Simulation summary

| Compound | Symmetry | Theory | Estimated Ce³⁺ 5d→4f emission energy [eV] |
|---|---|---|---|
| SrY₂F₈ | C2/m | an estimate of Ce³⁺'s light (PBEsol ΔSCF and a learned potential's force constants, scaled to measurement) | 3.81 |
| SrCaBN₂Cl | P2₁/m | an estimate of Ce³⁺'s light (r2SCAN+U ΔSCF and a learned potential's force constants, scaled to measurement) | 2.35 |